Q: What does r²SCAN+D3(BJ) give for C<sub>12</sub>H<sub>12</sub>O<sub>4</sub> (C2/m, #12) (at 1.5 gigapascals)?
A: The calculated band gap is 4.69 eV.

Task: estimate the DFT-HSE06 result for ordered Ga<sub>0.5</sub>Al<sub>0.5</sub>Br<sub>2</sub> (Pnna, #52).
Answer: calculated band gap 4.64 eV

Q: What does DFT-r2SCAN give for Zn<sub>2</sub>SiS<sub>4</sub> (I-4, #82)?
A: The calculated band gap is 3.18 eV.

Task: estimate the DFT-HSE06 result for LaAuO<sub>2</sub> (R-3m, #166).
Answer: calculated band gap 3.72 eV

Task: estimate the DFT-HSE06 result for C<sub>12</sub>H<sub>11</sub>ClN<sub>4</sub>O<sub>2</sub> (P-1, #2).
Answer: calculated band gap 3.69 eV

Task: estimate the RS-DDH result for In2Zn2O5 (P-3m1).
Answer: calculated band gap 2.61 eV
When In2Zn2O5 (phase not stated) is measured, the band gap is 2.9 eV (3.6e+20 carriers per cm³).

Q: What does DFT-HSE06 give for GaTiTaO<sub>6</sub> (P4<sub>2</sub>nm, #102)?
A: The calculated band gap is 3.56 eV.

Task: estimate the HSE12s result for C<sub>8</sub>H<sub>18</sub>N<sub>2</sub>Te<sub>4</sub> (C2/m, #12).
Answer: calculated band gap 1.23 eV

Task: estimate the DFT-HSE06 result for CsLiZrF<sub>6</sub> (P312, #149) (biaxial ε<sub>∥</sub> = -1.5%, (0001) plane).
Answer: calculated band gap 9.19 eV

Q: What does DFT-HSE06 give for NbNiSi3 (Cmmm) (+1.6% uniaxial strain along [001])?
A: The calculated band gap is 0.00 eV.

Q: What does DFT-HSE06 give for BaMg3Sn3 (P21/m)?
A: The calculated band gap is 0.00 eV.

Q: What does DFT-r2SCAN give for CuAu<sub>14</sub>Al (Amm2, #38)?
A: The calculated band gap is 0.00 eV.

Q: What does DFT-PBEsol give for the (11-20) surface of CaScB<sub>4</sub> (P6/mmm, #191) (film thickness 7.9 Å)?
A: The calculated band gap is 0.00 eV.

Q: What does GW (G0W0@r²SCAN) give for Al3CrO6 (Pc)?
A: The calculated band gap is 5.05 eV.

Task: estimate the N12 result for Pb₂Sn₂SeSTe₂ (Pm).
Answer: calculated band gap 0.31 eV

Task: estimate the DFT-HSE06 result for K<sub>4</sub>Y<sub>3</sub>BiO<sub>8</sub> (R-3m, #166).
Answer: calculated band gap 3.95 eV

Task: estimate the vdW-DF3-opt2 result for 1T-NbTe2 (P-3m1).
Answer: calculated band gap 0.00 eV
When NbTe2 (C2/m) is measured, the band gap is 0 eV (a metal, no gap).

Q: What does DFT-HSE06 give for Na3Sr3AlAs4 (P63mc)?
A: The calculated band gap is 1.45 eV.

Q: What does B1WC give for KNaCdTe<sub>2</sub> (I-4m2, #119)?
A: The calculated band gap is 1.81 eV.

Task: estimate the HSE06+D3(BJ) result for K<sub>3</sub>Ga<sub>3</sub>S<sub>3</sub>Te<sub>2</sub>Se (P31m, #157) (with the lattice vectors of Tl<sub>3</sub>Ga<sub>3</sub>S<sub>3</sub>Te<sub>2</sub>Se) (remark: doubtful: a control may not isolate what it is meant to, or may not be quite as described).
Answer: calculated band gap 1.13 eV

Task: estimate the DFT-HSE06 result for La<sub>2</sub>B<sub>2</sub>C<sub>3</sub> (C2/m, #12).
Answer: calculated band gap 0.27 eV

Task: estimate the DFT-HSE06 result for CsCuCdS<sub>2</sub> (Cmme, #67).
Answer: calculated band gap 3.11 eV

Task: estimate the DFT-HSE06 result for KNiAu<sub>3</sub>C<sub>6</sub>N<sub>6</sub> (P312, #149).
Answer: calculated band gap 2.86 eV

Task: estimate the vdW-DF2 result for Hf<sub>3</sub>Mo<sub>4</sub>N<sub>7</sub> (C2/m, #12) (with the lattice vectors of Hf<sub>3</sub>V<sub>4</sub>N<sub>7</sub>).
Answer: calculated band gap 0.00 eV